Simulation summary

- monoclinic Nb2Ru3Zn2 (C2/m, monoclinic): r²SCAN energy above the hull (EAH) 80 meV/atom, atomisation energy per atom 5.20 eV per atom, DOS at the Fermi level 0.49 per eV per atom, band value of the electronic specific heat coefficient 7.98 mJ/(mol K²), density ρ 9.69 g/cc
- FeB-type lanthanum monosilicide (LaSi): r²SCAN heat capacity Cp at 300 K 48.4 J/(mol K), gravimetric heat capacity (T = 300 K) 0.289 J/(g K), electronic contribution to the heat capacity 0.8 J/(mol K)
- SrV2O6 (Pnma): r²SCAN mean atomic volume Vat (T = 300 K) 12.65 Å3/atom, mass density at 300 K 4.16 g/cc, static-lattice bulk modulus 78 GPa, K(T = 0 K) 74 GPa, K(T = 300 K) 71 GPa, heat capacity Cp at 300 K 168.3 J/(mol K); vs lab value: volume 12.49 Å³/atom (diffraction)
- rhombohedral Cu2Cr3TiS8 (R-3m, rhombohedral): r²SCAN energy above the hull (EAH) 2 meV/atom, atomisation energy per atom 4.35 eV per atom, DOS at the Fermi level 0.36 per eV per atom, band value of the electronic specific heat coefficient 12.0 mJ/(mol K²), density ρ 4.04 g/cc
- ZrIrNiSn (R3m), +2.4% uniaxial strain along [11-20]: PBEsol+DMFT electronic specific heat coefficient 10.268 mJ/(mol K²)
- trigonal CaRu2O6 (P-31m, trigonal): r2SCAN, quasi-harmonic to first order, at constant pressure, with the electrons' part, if any CP (r²SCAN, T = 300 K) 171.0 J/(mol K)
- perovskite InCrO3: r2SCAN+U S_vib(50 K) 5.0 J/(mol K), S_vib(100 K) 20.5 J/(mol K), S_vib(200 K) 57.0 J/(mol K), S_vib(298 K) 90.5 J/(mol K), S_vib(600 K) 165.0 J/(mol K), S_vib(1000 K) 225.5 J/(mol K)
- monoclinic vanadium tetraphosphide (VP4) (C2/c, monoclinic), (100) biaxial strain, ε = +0.5%: PBEsol+DMFT electronic specific heat coefficient 9.170 mJ/(mol K²)
- CuMn4AlSe8 (F-43m): r²SCAN S_vib(50 K) 59 J/(mol K), S_vib(100 K) 181 J/(mol K), S_vib(200 K) 372 J/(mol K), S_vib(298 K) 501 J/(mol K), S_vib(600 K) 738 J/(mol K), S_vib(1000 K) 916 J/(mol K)
- tetragonal Hf4ZrRh (P4/mmm, tetragonal), uniaxially strained by -1% along [001]: PBEsol+DMFT electronic specific heat coefficient 14.442 mJ/(mol K²)
- Co2Ni8Zn (C2/m), (100) surface, 6.1 Å film: PBEsol+DMFT electronic specific heat coefficient 335.4 mJ/(mol K²)
- orthorhombic ZrCoBe (Pnma, orthorhombic): r2SCAN, harmonic, at constant volume molar heat capacity at constant volume at 298 K (harmonic, r²SCAN) 63.9 J/(mol K)
- monoclinic Hf2NiPd (C2/m, monoclinic): r²SCAN energy above the hull (EAH) 0.0 meV/atom, atomisation energy per atom 5.97 eV per atom, DOS at the Fermi level 0.53 per eV per atom, band value of the electronic specific heat coefficient 5.00 mJ/(mol K²), density ρ 12.56 g/cc, formation energy with SOC -0.607 eV per atom
- alpha-hafnium diantimonide (HfSb2): r²SCAN energy above the hull (EAH) 0.0 meV/atom, atomisation energy per atom 4.29 eV per atom, DOS at the Fermi level 0.16 per eV per atom, band value of the electronic specific heat coefficient 1.17 mJ/(mol K²), density ρ 9.61 g/cc, formation energy with SOC -0.470 eV per atom
- Y6CrGe (Amm2): PET-OMat, harmonic, at constant volume, on a structure that the potential relaxed and DFT didn't constant-volume heat capacity CV at 298 K (MLIP, harmonic approximation) 194.4 J/(mol K)
- monoclinic Si2TeS3 (C2, monoclinic): PBEsol orientationally averaged electronic relative permittivity εr,∞ 6.383, mean coefficient of linear thermal expansion at T = 300 K 10.02 ×10⁻⁶ K⁻¹, Grüneisen constant γ at 300 K 0.475, Cp at 300 K 127.98 J/(mol K), standard entropy at 298.15 K 169.80 J/(mol K), long-wavelength index of refraction (isotropic average) 2.526